{"formula": "tetragonal Zr-Ga compound Zr2Ga", "sg": "I4/mcm", "xc": "DFT (r2SCAN)", "energy above the convex hull [meV per atom]": 0.0, "energy of cohesion [eV per atom]": 5.27, "D(EF) [per eV per atom]": 0.85, "unenhanced Sommerfeld coefficient γ [mJ/(mol K²)]": 6.03, "mass density [g cm⁻³]": 6.86}
{"formula": "cubic Ti-Ta-Fe compound TiTaFe2", "sg": "Fm-3m", "xc": "DFT (r2SCAN)", "energy above the convex hull [meV per atom]": 29, "energy of cohesion [eV per atom]": 5.63, "D(EF) [per eV per atom]": 0.51, "unenhanced Sommerfeld coefficient γ [mJ/(mol K²)]": 4.76, "mass density [g cm⁻³]": 10.29, "spin-orbit-corrected formation energy per atom [eV per atom]": -0.144}
{"formula": "non-crystalline 64SiO2–36Li2O (mol%)", "xc": "r2SCAN+rVV10", "remark": "a learned potential made the glass", "phonon contribution to the entropy at 300 K [k_B per atom]": 1.78, "zero-point vibrational energy [meV per atom]": 92.6}
{"formula": "cubic V-Zn compound VZn6", "sg": "Fm-3m", "xc": "DFT (r2SCAN)", "energy above the convex hull [meV per atom]": 44, "energy of cohesion [eV per atom]": 1.95, "D(EF) [per eV per atom]": 0.45, "unenhanced Sommerfeld coefficient γ [mJ/(mol K²)]": 7.49, "mass density [g cm⁻³]": 6.76}
{"formula": "non-crystalline Sb50As19S31", "xc": "r2SCAN+rVV10", "remark": "a learned potential made the glass", "phonon contribution to the entropy at 300 K [k_B per atom]": 4.87, "zero-point vibrational energy [meV per atom]": 26.8}
{"formula": "V4Sn2CN", "sg": "P-3m1", "xc": "DFT (r2SCAN)", "energy above the convex hull [meV per atom]": 85, "energy of cohesion [eV per atom]": 5.25, "D(EF) [per eV per atom]": 0.53, "unenhanced Sommerfeld coefficient γ [mJ/(mol K²)]": 10.00, "mass density [g cm⁻³]": 7.11, "spin-orbit-corrected formation energy per atom [eV per atom]": -0.546}
{"formula": "Mg3Ir2Si", "sg": "Fd-3m", "xc": "DFT (r2SCAN)", "energy above the convex hull [meV per atom]": 0.0, "energy of cohesion [eV per atom]": 4.59, "D(EF) [per eV per atom]": 0.28, "unenhanced Sommerfeld coefficient γ [mJ/(mol K²)]": 4.02, "mass density [g cm⁻³]": 8.30, "spin-orbit-corrected formation energy per atom [eV per atom]": -0.570}
{"formula": "Lu2Sn2O7", "sg": "Fd-3m", "xc": "DFT (r2SCAN)", "Cv(50 K) [J/(mol K)]": 41, "Cv(100 K) [J/(mol K)]": 96, "Cv(200 K) [J/(mol K)]": 172, "Cv(298 K) [J/(mol K)]": 212, "Cv(600 K) [J/(mol K)]": 255, "Cv(1000 K) [J/(mol K)]": 267, "measured": "heat capacity = 212.4 J/(mol K) (powder, 298.15 K, adiabatic calorimetry)"}
{"formula": "MgRu6Ga5", "sg": "Immm", "xc": "DFT (r2SCAN)", "energy above the convex hull [meV per atom]": 25, "energy of cohesion [eV per atom]": 4.75, "D(EF) [per eV per atom]": 0.79, "unenhanced Sommerfeld coefficient γ [mJ/(mol K²)]": 22.2, "mass density [g cm⁻³]": 9.86}
{"formula": "V4InGeN2", "sg": "P-6m2", "xc": "DFT (r2SCAN)", "energy above the convex hull [meV per atom]": 82, "energy of cohesion [eV per atom]": 5.08, "D(EF) [per eV per atom]": 0.47, "unenhanced Sommerfeld coefficient γ [mJ/(mol K²)]": 8.88, "mass density [g cm⁻³]": 6.84}
{"formula": "Hf8C2N3", "sg": "C2/m", "xc": "DFT (r2SCAN)", "energy above the convex hull [meV per atom]": 90, "energy of cohesion [eV per atom]": 7.40, "D(EF) [per eV per atom]": 0.37, "unenhanced Sommerfeld coefficient γ [mJ/(mol K²)]": 11.4, "mass density [g cm⁻³]": 13.1, "spin-orbit-corrected formation energy per atom [eV per atom]": -1.209}
{"formula": "tetragonal Rb2AgI (rubidium silver iodide)", "sg": "P4/mmm", "case": "element: Ag", "xc": "r2SCAN+rVV10, harmonic", "upper-to-lower edge frequency ratio of the lowest phonon band gap (r2SCAN, 1 if no gap)": 1, "zero-point energy (r2SCAN) [meV per atom]": 10.4, "r²SCAN-calculated S_vib at 298 K [J/(mol K)]": 240.4, "r2SCAN Ag-projected mean phonon frequency ⟨ω⟩ [cm^-1]": 43, "mean force constant of Ag (r2SCAN) [N/m]": 13, "single-axis r.m.s. atomic displacement √⟨u²⟩ of Ag at T = 0 K (r2SCAN meta-GGA) [Å]": 0.0657}
{"formula": "Sr2MgZn", "sg": "P4/mmm", "xc": "DFT (r2SCAN)", "energy above the convex hull [meV per atom]": 75, "energy of cohesion [eV per atom]": 1.76, "D(EF) [per eV per atom]": 0.80, "unenhanced Sommerfeld coefficient γ [mJ/(mol K²)]": 7.56, "mass density [g cm⁻³]": 3.33}
{"formula": "orthorhombic W-Mo compound W3Mo5", "sg": "Pmm2", "xc": "DFT (r2SCAN)", "energy above the convex hull [meV per atom]": 7, "energy of cohesion [eV per atom]": 6.51, "D(EF) [per eV per atom]": 0.51, "unenhanced Sommerfeld coefficient γ [mJ/(mol K²)]": 9.60, "mass density [g cm⁻³]": 13.6, "spin-orbit-corrected formation energy per atom [eV per atom]": 0.008}
{"formula": "rhombohedral Ba3Te2 (barium telluride)", "sg": "R-3m", "xc": "r2SCAN+rVV10", "energy above the convex hull [meV per atom]": 60, "energy of cohesion [eV per atom]": 3.97, "D(EF) [per eV per atom]": 0.37, "unenhanced Sommerfeld coefficient γ [mJ/(mol K²)]": 4.30, "mass density [g cm⁻³]": 4.39, "spin-orbit-corrected formation energy per atom [eV per atom]": -1.627}
{"formula": "monoclinic Zr-Ni-Al compound Zr2NiAl2", "sg": "C2/c", "xc": "DFT (r2SCAN)", "energy above the convex hull [meV per atom]": 99, "energy of cohesion [eV per atom]": 5.17, "D(EF) [per eV per atom]": 0.87, "unenhanced Sommerfeld coefficient γ [mJ/(mol K²)]": 10.20, "mass density [g cm⁻³]": 5.61}